Calculated properties

Cs2HoNaS3 (No. 12)
functional: r²SCAN
density ρ: 3.70 g cm⁻³
E_hull (compound itself excluded from the hull): 111 meV atom⁻¹

wurtzite BP
functional: B3LYP
theoretical lowest direct bandgap: 4.287 eV
lab value: BP (F-43m): smallest direct gap 4.25 eV (film, photo- and electroreflectance)

TiTaCu2 (Pmmm)
functional: GGA-PBEsol
density ρ: 10.49 g cm⁻³
mean nearest-neighbour (NN) spacing: 2.673 angstrom
lattice constant a: 2.737 angstrom
lattice constant b: 3.822 angstrom
length of lattice vector c: 5.386 angstrom
mean distance between the copper site and the 12 closest atoms: 2.711 angstrom

HfN2Nb (No. 123)
functional: GGA-PBEsol
remark: doubtful
Fermi-surface average of vF: 8.380 10⁵ m/s

BaGaSn2Zn (No. 107)
functional: r²SCAN
density ρ: 6.48 g cm⁻³
E_hull (compound itself excluded from the hull): 14 meV atom⁻¹
atomization energy per atom: 3.03 eV per atom
electronic density of states at the Fermi level N(EF): 0.23 per eV per atom

O2Ti-II (No. 60)
functional: GFN1-xTB (tight binding)
theoretical lowest direct bandgap: 2.037 eV
lab value: O2Ti (anatase, I41/amd): smallest direct gap 3.5 eV

CoFe5O8 (No. 53)
functional: r2SCAN+U
density ρ: 5.19 g cm⁻³
E_hull (compound itself excluded from the hull): -2 meV atom⁻¹

Zr2Pb (I4/mmm)
functional: r²SCAN
formation energy per atom: -0.31 eV per atom

InNbO4 (No. 13)
functional: r2SCAN with independent particles and G0W0's gap, where absorption reaches 1 per μm
remark: by direct transitions alone, 0.17 eV above the indirect gap
optical absorption edge taken at α = 1 μm⁻¹: 5.17 eV

As2Li9Sb (No. 164)
functional: HSE
cell volume per atom: 15.2 A^3/atom

ordered Mg0.5Zn0.5Se (No. 156), -0.5% biaxial strain in the (0001) plane
functional: GGA-PBEsol
bulk elastic modulus: 57 GPa

F3KSn (No. 44)
functional: HSE
theoretical band-gap energy: 5.07 eV

BiSb2ScTe6 (No. 8), nanosheet, 2 layers
functional: PET-OMAD-S+D3(BJ) (machine-learned potential)
energy of cleavage: 0.75 J/m^2

GaNaTe2 (No. 140), element: Na
functional: PBEsol, harmonic
PBEsol frequency of the lowest zone-center optical mode (imaginary given as negative): 61 1/cm
highest Γ-point phonon frequency without LO-TO splitting (PBEsol): 225 1/cm
lowest cell-doubling zone-boundary phonon frequency from PBEsol (imaginary frequencies given as negative): 30 1/cm
largest imaginary phonon frequency from PBEsol (shown as negative, 0 if none): 0 1/cm
PBEsol highest phonon frequency ω_max: 233 1/cm
PBEsol mean phonon frequency ⟨ω⟩: 110 1/cm

I4K2Pd (No. 123)
functional: r2SCAN+rVV10
net magnetization: 0.00 μB/atom

Cr2SI3 (Ima2)
functional: r2SCAN+rVV10
density ρ: 5.11 g cm⁻³
E_hull (compound itself excluded from the hull): 86 meV atom⁻¹
atomization energy per atom: 3.14 eV per atom
electronic density of states at the Fermi level N(EF): 0.41 per eV per atom

CaCl6LiRh (No. 146)
functional: r²SCAN
formation energy per atom: -1.74 eV per atom

RbKO (F-43m)
functional: AFQMC on cohesion (against r2SCAN)
auxiliary-field quantum Monte Carlo correction to the cohesive energy: 0.01 eV per atom

2H delafossite AlCuO2, (10-10) surface
functional: HSE06, with the vacuum from r2SCAN
surface HSE06-calculated ionization energy (IE): 6.00 eV
surface electron affinity χ calculated with HSE06: 2.52 eV

PtSnTe (No. 198)
functional: HSE
theoretical Eg (direct): 0.53 eV

Mo
functional: EAM (force field)
cell volume per atom: 15.6 A^3/atom
lab value: volume 15.57 Å³/atom (diffraction)

B5Os4 (No. 187)
functional: r²SCAN
net magnetization: 0.00 μB/atom

AlCu2O4Sc (No. 164)
functional: GGA-PBE
softest optical mode frequency at q = 0 (negative if unstable): 56.79 1/cm
average high-frequency dielectric constant: 5.713

AlB2-type B2Sc
functional: GGA-PBEsol
bulk elastic modulus: 201 GPa
lab value: bulk modulus 196 GPa (powder, high-pressure X-ray diffraction)